Computed values

CaCu2AlSi [Imm2, orthorhombic] by r2SCAN -> PDOS(EF) of calcium 3d orbitals per eV per atom of Ca 0.38, PDOS(EF) of copper 3d orbitals per eV per atom of Cu 0.11, PDOS(EF) of aluminum 3p orbitals per eV per atom of Al 0.32, PDOS(EF) of silicon 3p orbitals per eV per atom of Si 0.46
Mg5SnSe4Te2 [Pmm2, orthorhombic] by LDA -> density of electronic states g(E) within roughly 0.4 eV on either side of the Fermi level 0.213 states/eV per atom
CaSc2HfS6 [R3, rhombohedral] by r2SCAN (remark: signs depend on the cell's orientation) -> nonlinear optical coefficient d11 10.2 pm/V, nonlinear optical coefficient d31 8.23 pm/V, nonlinear optical coefficient d22 2.10 pm/V, nonlinear optical coefficient d33 1.50 pm/V
Sn3PbSi2 [Imm2, orthorhombic], +3.6% biaxial strain in the (100) plane, other dimensions held by PET-OMat-S (machine-learned potential) -> lowest optical phonon frequency at Γ (imaginary shown as negative) 37.32 1/cm
W5Mo6Cr [Immm, orthorhombic] by r2SCAN -> magnitude of ms(Mo) with SOC 0.19 μB, magnitude of ms(Cr) with SOC 1.14 μB, total spin moment (SOC included) 0.29 μB per formula unit
FeCo7 [Fm-3m] by r2SCAN -> elastic shear modulus 92 GPa, Young's modulus (Y) 240 GPa
PbN2Br2 [C2/m, monoclinic] by r²SCAN+rVV10 shifted to the HSE06 gap -> direct absorption onset at α = 1 μm⁻¹ 4.03 eV, theoretical absorption onset relative to the band gap 0.38 eV, direct absorption onset at α = 10 μm⁻¹ 4.63 eV, direct optical absorption coefficient α at λ = 589 nm 0.00 per μm, theoretical maximum power conversion efficiency of a 0.5 μm thick solar cell from direct absorption 0.0 %
Al2S3 [R-3c], at 300 K by r2SCAN -> third- to second-order force ratio F3/F2 in percent at classical thermal displacements 15, 100 × τ_4ph⁻¹/τ_total⁻¹ for heat-carrying modes 5, wave-like tunneling share of κL in percent 5
MgNb2O6 (magnesium metaniobate) [C2/m, monoclinic] by r2SCAN -> ΔE_hull 73 meV per atom, E_coh 6.43 eV atom⁻¹, ρ 4.56 g/cc; vs measured: MgNb2O6 (columbite, Pbcn): density 5.04 g/cm³
GaAs/GaP0.75Sb0.25 on GaAs(001) by HSE06 with spin–orbit coupling -> valence band offset ΔEv (positive if lower in the second layer) -0.074 eV, theoretical energy gap of the first layer 1.304 eV, theoretical energy gap of the second layer 1.469 eV
B2S3 (diboron trisulfide) [P21/c, monoclinic] by r²SCAN+rVV10 -> formation energy per atom -0.48 eV atom⁻¹; vs measured: formation enthalpy -0.524 eV/atom (298.15 K, crystalline)
Ho3TaO7 [C2221] by r2SCAN -> formation energy per atom -3.76 eV atom⁻¹
scheelite-type lead(II) molybdate by HSE06 -> theoretical band gap Eg 3.74 eV
Mg3Cd [P63/mmc] by OFR2 -> unit cell dimension a 6.200 Å, c-axis lattice parameter 5.001 Å; vs measured: a = 6.306, c = 5.08 Å (DO19)
NiSi2 (111) contact to 1L InSe by r²SCAN+rVV10 with HSE06 band edges (remark: this method failed a lab check: a barrier's change between two contacts, against spectra) -> φBn 0.500 eV, φBp 1.91 eV
LiSn2BrCl4 [C2/m], Br vacancy by r²SCAN+rVV10 with HSE06 band edges (remark: By its imaginary polar vibration the perfect crystal would distort at 0 K, and these numbers are for the undistorted form) -> emission FWHM at 300 K for hole capture in charge state -1 0.47 eV
CsK2YbP2O8 [P-3m1] by HSE06 (remark: 4f levels left out) -> theoretical largest energy gap near the Fermi level 6.918 eV, theoretical E_gap (HOMO-LUMO) 6.918 eV
Be3Mn4Si3O12S [P-43n, cubic] by revTPSS -> unit cell dimension a 8.286 Å; vs measured: a = 8.236 Å (diffraction)
D03 Ta3W [Fm-3m], dilute Si solute by r2SCAN (remark: it replaces Ta) -> enthalpy of solution at saturation 1.23 eV, solute relaxation volume -4.5 Å³ per solute atom
W4Cr3 [P6/mmm] by r2SCAN -> mean ε2 over 800–2500 nm (interband only, no Drude term) 54
BaCo4Sn6 [I-42m, tetragonal] by r2SCAN -> bulk resistivity times mean free path along the axis where the product is largest 41.0 ×10⁻¹⁶ Ω m², spin polarisation of the current 100 %
C10H9NO6Zn [P-1, triclinic] by r²SCAN+rVV10 -> ΔE_hull 145 meV per atom, E_coh 5.08 eV atom⁻¹, ρ 1.98 g/cc
La3Cu3Sb4 [I-43d] by r2SCAN -> Vzz at the La nucleus 4.65 ×10²¹ V/m², La quadrupolar asymmetry parameter ηQ 0.00, La quadrupolar coupling magnitude 23.1 MHz, maximum lanthanum nuclear quadrupole resonance (NQR) frequency 4.96 MHz, Vzz at the Cu nucleus -0.81 ×10²¹ V/m², Cu quadrupolar asymmetry parameter ηQ 0.00
Ba2CeNbO6 (barium cerium niobate) [C2/m, monoclinic] by r²SCAN+U -> K0 132 GPa
Ba3Bi2O [Pbam] by r²SCAN+rVV10 -> NN Ba–O separation 2.50 Å, smallest bismuth–bismuth separation d_min 3.02 Å
BaGeV2O8 [P-3, trigonal] by r2SCAN -> per-axis rms displacement of Ba atoms from equilibrium at 0 K 0.042 Å, per-axis rms displacement of Ge atoms from equilibrium at 0 K 0.036 Å, per-axis rms displacement of V atoms from equilibrium at 0 K 0.038 Å, per-axis rms displacement of O atoms from equilibrium at 0 K 0.062 Å
LaZnZr2N4 [Cmcm, orthorhombic] by r2SCAN -> NN Zn–N separation 1.97 Å, NN Zr–N separation 2.10 Å, NN La–N separation 2.53 Å
melt-quenched amorphous Si35Se65 (at.%) by r²SCAN+rVV10 (remark: a learned potential made the glass) -> mean Z*_Se -1.11 e, mean Z*_Si 2.07 e
TlIrF6 [R-3] by r2SCAN -> VB effective density of states at 300 K 4.6e+20 per cm³, VB1–VB2 splitting in the spin channel of the VBM 1.23 eV, energy separation between the spin-up and spin-down valence-band maxima 0.32 eV
PdReCl6 [C2/m] by r²SCAN+rVV10 -> net spin moment 0.00 Bohr magnetons per atom
Pb2OFI [Cmme] by HSE06 -> unit cell dimension a 5.932 Å, b 13.74 Å, c-axis lattice parameter 5.969 Å, ρ 7.871 g/cc, mean nearest-neighbour (NN) spacing 2.613 Å, average distance from I to its 20 nearest neighbors 3.931 Å
MgMoN2 [P63/mmc, hexagonal], conduction-band electrons by PBEsol on HSE06 bands with spin–orbit coupling -> drift mobility along the a axis at 300 K 260 cm2/V·s, 300 K charge-carrier drift mobility parallel to the c-axis 0.056 cm2/V·s